First-principles data

- Sc6Fe8Ga2B32O (Cm), spin-paired calculation: DFT-r2SCAN theoretical band gap 0.00 eV
- Sr3LaCu4O8 (Pmc2_1): DFT-HSE06 theoretical band gap 2.56 eV
- potassium diuranate (P2_1/c): DFT-HSE06 theoretical band gap 3.61 eV
- cinnabar (mercuric sulfide) (P3_221): DFT-HSE06 theoretical band gap 2.21 eV; vs expt.: band gap = 2.0 eV (α (cinnabar, hexagonal))
- YZnAsS (R-3m): DD-RSH-CAM theoretical band gap 1.09 eV
- MnIr3 (Pm-3m): DFT-r2SCAN theoretical band gap 0.00 eV
- RaPb(BO3)2 (R-3): DFT-HSE06 theoretical band gap 3.44 eV
- ZrRuTe (F-43m): DFT-HSE06 theoretical band gap 1.90 eV
- ordered Sn0.2Ge0.8Se (Immm), -1% [001] uniaxial strain: DFT-HSE06 theoretical band gap 0.00 eV
- MgIrZn2O6 (R3), at 15 GPa: DFT-PBEsol theoretical band gap 0.00 eV
- silicon phosphide (R3m): M06-SX theoretical band gap 0.82 eV; vs expt.: SiP (Cmc21): band gap = 1.71 eV
- La2NiCu (Amm2), +2.25% shear strain between [100] and [001]: DFT-PBEsol theoretical band gap 0.00 eV
- Zn2FeWO6 (P1): r2SCAN+U theoretical band gap 1.66 eV
- CaNiF4 (I4/mcm): DFT-HSE06 theoretical band gap 5.18 eV
- SrAgAsO4 (Cmcm): MN12-SX theoretical band gap 3.09 eV
- ScZrAu6 (P4/mmm), same cell size and shape as ScZrRh6: optB88-vdW theoretical band gap 0.00 eV
- MgZn3Se2STe (Pm): DFT-HSE06 theoretical band gap 2.08 eV
- MgAcGeBr (R-3m), at 1 GPa: DD-PBE0 theoretical band gap 1.40 eV
- Si2GeS6 (Fdd2): DFT-HSE06 theoretical band gap 3.80 eV
- ordered Ge0.5Si0.5 (R-3m): DFT-HSE06 theoretical band gap 1.00 eV; vs expt.: Ge0.5Si0.5 (alloy, amorphous): optical gap = 1.43 eV (film, hydrogenated a-Si,Ge:H, about 50 at.% Ge, magnetron sputtered, Tauc plot)
- Y2MnCoSi2C (Cm): DFT-HSE06 theoretical band gap 0.00 eV
- GeSi3C3Sn (R3m): DFT-PBEsol theoretical band gap 0.00 eV
- Na2Mn2O3 (P43212): DFT-HSE06 theoretical band gap 2.10 eV
- ordered Ga0.25Al0.75N (C2/m), at p = 8 GPa: DD-RSH-CAM theoretical band gap 5.67 eV; vs expt.: Ga0.25Al0.75N (alloy, P63mc): band gap = 5.2 eV (film, doped, 295 K, photoluminescence)
- ZrIr2Co (C2/m): HISS theoretical band gap 0.00 eV
- ScZrS (P4/nmm), (100) surface plane, t_film = 5.4 Å: DFT-HSE06 theoretical band gap 0.00 eV
- InAl5As4Bi2 (P3m1), same cell size and shape as InAl5As4Sb2: DFT-PBEsol theoretical band gap 0.00 eV
- Ba2TeI2 (P-3m1): DFT-HSE06 theoretical band gap 3.32 eV
- MgMnSe2 (R-3m): DFT-HSE06 theoretical band gap 2.39 eV
- SnCl2F2 (P-1): DFT-HSE06 theoretical band gap 4.01 eV
- MoWIr6Ge8 (R3): DFT-HSE06 theoretical band gap 0.00 eV
- vanadium(V) oxide (Pnma): DFT-HSE06 theoretical band gap 3.60 eV; vs expt.: V2O5 (Pmmn): band gap = 2.2 eV (indirect)